LuBi3O4Cl4 (Amm2)
functional: r²SCAN+rVV10
field gradient Vzz (Lu): 16.2 ×10²¹ V/m²
field gradient's asymmetry (Lu): 0.07
quadrupole coupling size (Lu): 1365 MHz
highest NQR line (Lu): 292 MHz

Pr2ReO5 (I4/m)
functional: r2SCAN
field gradient Vzz (Re): 54.1 ×10²¹ V/m²
field gradient's asymmetry (Re): 0.00
quadrupole coupling size (Re): 2538 MHz
highest NQR line (Re): 762 MHz

LiBaAgGeS4 (I-4)
functional: r2SCAN
field gradient Vzz (Ba): -1.65 ×10²¹ V/m²
field gradient's asymmetry (Ba): 0.00
quadrupole coupling size (Ba): 9.44 MHz
highest NQR line (Ba): 4.72 MHz
field gradient Vzz (Ge): 0.43 ×10²¹ V/m²
field gradient's asymmetry (Ge): 0.00

RbNa2Te2 (P21/m)
functional: r²SCAN+rVV10
field gradient Vzz (Rb): 2.41 ×10²¹ V/m²
field gradient's asymmetry (Rb): 0.41
quadrupole coupling size (Rb): 7.78 MHz
highest NQR line (Rb): 4.00 MHz

Y3Ni2Al7 (R-3m)
functional: r2SCAN
field gradient Vzz (Ni): 1.04 ×10²¹ V/m²
field gradient's asymmetry (Ni): 0.00
quadrupole coupling size (Ni): 4.08 MHz
highest NQR line (Ni): 2.04 MHz

Zr4IrBi2 (I4/mcm)
functional: r2SCAN
field gradient Vzz (Zr): 6.47 ×10²¹ V/m²
field gradient's asymmetry (Zr): 0.11
quadrupole coupling size (Zr): 27.5 MHz
highest NQR line (Zr): 8.23 MHz
field gradient Vzz (Bi): 17.2 ×10²¹ V/m²

Y2ZrCo2 (P4/mbm)
functional: r2SCAN
field gradient Vzz (Co): 3.45 ×10²¹ V/m²
field gradient's asymmetry (Co): 0.42
quadrupole coupling size (Co): 35.0 MHz
highest NQR line (Co): 7.37 MHz

C14H12CoN8 (P-1)
functional: r²SCAN+rVV10
field gradient Vzz (Co): -10.3 ×10²¹ V/m²
field gradient's asymmetry (Co): 0.30
quadrupole coupling size (Co): 105 MHz
highest NQR line (Co): 22.3 MHz

Au13Ge2 (P-1)
functional: r2SCAN
field gradient Vzz (Ge): 3.38 ×10²¹ V/m²
field gradient's asymmetry (Ge): 0.65
quadrupole coupling size (Ge): 16.0 MHz
highest NQR line (Ge): 2.57 MHz

Ca2MnPt3 (R-3m)
functional: r2SCAN
field gradient Vzz (Ca): -0.13 ×10²¹ V/m²
field gradient's asymmetry (Ca): 0.00
quadrupole coupling size (Ca): 0.128 MHz
highest NQR line (Ca): 0.027 MHz
field gradient Vzz (Mn): -7.22 ×10²¹ V/m²
field gradient's asymmetry (Mn): 0.00

Y2Cu3Zn5 (P-4m2)
functional: r2SCAN
field gradient Vzz (Y): 4.69 ×10²¹ V/m²
field gradient's asymmetry (Y): 0.02

Sc2Ti3Si4 (P21/c)
functional: r2SCAN
field gradient Vzz (Sc): 1.36 ×10²¹ V/m²
field gradient's asymmetry (Sc): 0.88
quadrupole coupling size (Sc): 7.26 MHz
highest NQR line (Sc): 1.42 MHz

W2Mn5AlB2 (P4/mbm)
functional: r2SCAN
field gradient Vzz (B): -0.52 ×10²¹ V/m²
field gradient's asymmetry (B): 0.03
quadrupole coupling size (B): 0.509 MHz
highest NQR line (B): 0.254 MHz

BeGeSb2 (I-42d)
functional: r²SCAN+rVV10
field gradient Vzz (Be): -0.022 ×10²¹ V/m²
field gradient's asymmetry (Be): 0.00
quadrupole coupling size (Be): 0.028 MHz
highest NQR line (Be): 0.014 MHz
field gradient Vzz (Ge): 0.27 ×10²¹ V/m²
field gradient's asymmetry (Ge): 0.00

GdMnB4 (Pbam)
functional: r2SCAN
field gradient Vzz (Gd): -3.95 ×10²¹ V/m²
field gradient's asymmetry (Gd): 0.51
quadrupole coupling size (Gd): 121 MHz
highest NQR line (Gd): 63.3 MHz
field gradient Vzz (Mn): 5.67 ×10²¹ V/m²
field gradient's asymmetry (Mn): 0.73

LiCaBiF6 (P-31c)
functional: r2SCAN
field gradient Vzz (Li): -0.043 ×10²¹ V/m²
field gradient's asymmetry (Li): 0.00
quadrupole coupling size (Li): 0.041 MHz
highest NQR line (Li): 0.021 MHz
field gradient Vzz (Ca): 1.92 ×10²¹ V/m²
field gradient's asymmetry (Ca): 0.00

C2H4N4S (P21/c)
functional: r²SCAN+rVV10
field gradient Vzz (S): 22.4 ×10²¹ V/m²
field gradient's asymmetry (S): 0.88
quadrupole coupling size (S): 37.6 MHz
highest NQR line (S): 21.1 MHz

LaNi2 (P6/mmm)
functional: r2SCAN
field gradient Vzz (La): -8.11 ×10²¹ V/m²
field gradient's asymmetry (La): 0.00
quadrupole coupling size (La): 40.4 MHz
highest NQR line (La): 8.66 MHz
field gradient Vzz (Ni): -1.20 ×10²¹ V/m²
field gradient's asymmetry (Ni): 0.00

tetragonal strontium tungstate
functional: r2SCAN
field gradient Vzz (Sr): -3.05 ×10²¹ V/m²
field gradient's asymmetry (Sr): 0.00
quadrupole coupling size (Sr): 22.5 MHz
highest NQR line (Sr): 3.75 MHz
field gradient Vzz (W): 12.4 ×10²¹ V/m²
field gradient's asymmetry (W): 0.00
observed: quadrupole coupling 22.4 MHz (for Sr, for ⁸⁷Sr, by nuclear magnetic resonance, on a powder)

Hf3ZnGa3 (C2/m)
functional: r2SCAN
field gradient Vzz (Zn): 3.03 ×10²¹ V/m²
field gradient's asymmetry (Zn): 0.48
quadrupole coupling size (Zn): 8.95 MHz
highest NQR line (Zn): 2.58 MHz

Ba2MnTaO6 (C2/c)
functional: r²SCAN+U
field gradient Vzz (Ba): 2.98 ×10²¹ V/m²
field gradient's asymmetry (Ba): 0.94
quadrupole coupling size (Ba): 17.0 MHz
highest NQR line (Ba): 9.68 MHz
field gradient Vzz (Mn): -3.82 ×10²¹ V/m²
field gradient's asymmetry (Mn): 0.38

La2RuIr3 (P63/mmc)
functional: r2SCAN
field gradient Vzz (La): 2.42 ×10²¹ V/m²
field gradient's asymmetry (La): 0.00
quadrupole coupling size (La): 12.0 MHz
highest NQR line (La): 2.58 MHz
field gradient's asymmetry (Ru): 0.00

lithium titanium pyrophosphate (P21)
functional: r²SCAN+U
field gradient Vzz (Li): 0.159 ×10²¹ V/m²
field gradient's asymmetry (Li): 0.83
quadrupole coupling size (Li): 0.154 MHz
highest NQR line (Li): 0.085 MHz
field gradient Vzz (Ti): 7.50 ×10²¹ V/m²
field gradient's asymmetry (Ti): 0.26

V4FePt5 (P4/mmm)
functional: r2SCAN
field gradient Vzz (Fe): 4.97 ×10²¹ V/m²
field gradient's asymmetry (Fe): 0.00

jacutingaite (HgPt2Se3)
functional: r2SCAN
field gradient Vzz (Se): -9.32 ×10²¹ V/m²
field gradient's asymmetry (Se): 0.52

Y2Ni3RuGa4 (P-4m2)
functional: r2SCAN
field gradient Vzz (Y): -0.82 ×10²¹ V/m²
field gradient's asymmetry (Y): 0.34
field gradient Vzz (Ru): 6.49 ×10²¹ V/m²
field gradient's asymmetry (Ru): 0.00
quadrupole coupling size (Ru): 72.2 MHz
highest NQR line (Ru): 21.6 MHz

Ni2FeAl (I4/mmm)
functional: r2SCAN
field gradient Vzz (Ni): -0.91 ×10²¹ V/m²
field gradient's asymmetry (Ni): 0.00
quadrupole coupling size (Ni): 3.56 MHz
highest NQR line (Ni): 1.78 MHz
field gradient Vzz (Fe): -0.44 ×10²¹ V/m²
field gradient's asymmetry (Fe): 0.00

CaPdAs (P-6m2)
functional: r2SCAN
field gradient Vzz (Ca): -0.49 ×10²¹ V/m²
field gradient's asymmetry (Ca): 0.00
quadrupole coupling size (Ca): 0.482 MHz
highest NQR line (Ca): 0.103 MHz
field gradient Vzz (As): -2.45 ×10²¹ V/m²
field gradient's asymmetry (As): 0.00

Na2UHf2Te6 (C2/m)
functional: r²SCAN+rVV10
field gradient Vzz (Na): -0.10 ×10²¹ V/m²
field gradient's asymmetry (Na): 0.68
quadrupole coupling size (Na): 0.253 MHz
highest NQR line (Na): 0.136 MHz
field gradient Vzz (Hf): -6.65 ×10²¹ V/m²
field gradient's asymmetry (Hf): 0.06

C14H8ClCrHgNO3 (P21)
functional: r²SCAN+rVV10
field gradient Vzz (N): -8.64 ×10²¹ V/m²
field gradient's asymmetry (N): 0.22
quadrupole coupling size (N): 4.27 MHz
highest NQR line (N): 3.44 MHz
field gradient Vzz (Cr): 3.54 ×10²¹ V/m²
field gradient's asymmetry (Cr): 0.05

MgSn2F6 (P21/c)
functional: r2SCAN
field gradient Vzz (Mg): 0.32 ×10²¹ V/m²
field gradient's asymmetry (Mg): 0.24
quadrupole coupling size (Mg): 1.53 MHz
highest NQR line (Mg): 0.455 MHz
field gradient Vzz (Sn): -23.7 ×10²¹ V/m²
field gradient's asymmetry (Sn): 0.08

K2TlCu2Cl6 (C2/m)
functional: r²SCAN+U+rVV10
field gradient Vzz (Cu): -3.70 ×10²¹ V/m²
field gradient's asymmetry (Cu): 0.18
quadrupole coupling size (Cu): 19.7 MHz
highest NQR line (Cu): 9.88 MHz